Computed values

Sr2GaSiN (P21/m); WC (remark: doubtful: the gap is so narrow that the bands may be crossed or inverted); theoretical direct band gap 0.658 eV
C8H7IO2Ru (P-1); HSE06+D3(BJ); theoretical direct band gap 3.448 eV
Na₄OI₂ (I4/mmm); HISS; theoretical direct band gap 4.335 eV
HgBe4SSe4 (R3m); DD-r2SCANH; theoretical direct band gap 1.801 eV
HgSrC₂O₆ (R-3); HSE06; theoretical direct band gap 4.470 eV
CdPbSe₂ (P3m1), under 4 GPa; CAM-B3LYP; theoretical direct band gap 3.926 eV
silver tetracyanoborate (AgBC₄N₄) (P-43m), +2.25% strain applied along the [111] axis; HSE06; theoretical direct band gap 6.079 eV
Ga₂Ba₃O₆ (I4/mmm), in the Ba₃In₂O₆ lattice; PBEsol; theoretical direct band gap 1.027 eV
Mg2CdZnTe4 (P-4m2), +1% biaxial strain in the (110) plane; HSE06; theoretical direct band gap 2.320 eV
CH7N7O4 (Pc), at 4 GPa; HSE06+D3(BJ); theoretical direct band gap 3.501 eV
In₄Ga₄P₅As₃ (Pmm2); r²SCAN; theoretical direct band gap 0.892 eV
Bi₃SbSe₂Te₄ (R3m); r2SCAN+D3(BJ)-ATM; theoretical direct band gap 0.727 eV
delafossite CuYO₂ (R-3m), +1.6% equibiaxial strain in (0001); WC; theoretical direct band gap 2.692 eV
MoWS₂Se₂ (P3m1); HSE06+D3(BJ); theoretical direct band gap 1.836 eV [experiment: MoWS2Se2 (alloy, P63/mmc): optical gap 1.74 eV (nanostructure, UV-Vis absorbance)]
NaLiV2Se3S (C2/m), -1.5% biaxial strain in the (001) plane; GW (G₀W₀@HSE06); theoretical direct band gap 1.163 eV
Pb₃BaO₄ (Cmmm); HSE06; theoretical direct band gap 0.903 eV
ZnMg₅O₆ (R32), -1% equibiaxial strain in (0001); M06-SX; theoretical direct band gap 4.970 eV
Sr₃Sb₂O₈ (R-3m), -1% equibiaxial strain in (0001); HSE06; theoretical direct band gap 4.471 eV
ZnMgSe₂ (R-3m), -1.2% equibiaxial strain in (10-10); ωB97X; theoretical direct band gap 5.813 eV
Sn₃Ca₂O₈ (C2/m); PBEsol; theoretical direct band gap 2.873 eV
Al₂In₃P₂As₃ (Imm2); HISS; theoretical direct band gap 1.868 eV
Ag₂GeTe₂S (Cmc2₁), under 2 GPa; B1WC; theoretical direct band gap 1.057 eV
CuYBaSe₃ (Cmcm); SG4; theoretical direct band gap 1.117 eV
HfZr2TiO8 (Pm); evGW0@r2SCAN; theoretical direct band gap 6.232 eV
Zr₃S₄Se₂ (Cm); PBE0; theoretical direct band gap 2.252 eV
B₂NP (Pmn2₁); HISS; theoretical direct band gap 2.045 eV
MgTa2O6 (P42/mnm), -1.6% uniaxial strain along [110]; optB88-vdW; theoretical direct band gap 3.070 eV [experiment: MgTa2O6 (P42/mnm): optical gap 4.28 eV (at an unstated temperature, from the absorption edge in transmission, on a single crystal)]
AlCa₃O₄F (I4/mcm); r2SCAN+D3(BJ)-ATM; theoretical direct band gap 5.767 eV
Al₂BP₃ (I-4m2); HSE06; theoretical direct band gap 1.838 eV
Hf₂SSe₃ (Pmn2₁); rVV10; theoretical direct band gap 0.630 eV [experiment: Hf2SSe3 (alloy, P-3m1): band gap 1.35 eV (300 K, optical absorption edge)]
In₄B₂N₄AsP (Cm); HSE06; theoretical direct band gap 0.427 eV
Cd₄BeS₅ (I-4), +0.75% equibiaxial strain in (001); HSE06; theoretical direct band gap 2.576 eV; mh* (harmonic average over directions) 0.421 m₀; strain-induced change in total energy 0.424 meV per atom; average of the two in-plane principal stresses (tension taken as positive) 0.507 GPa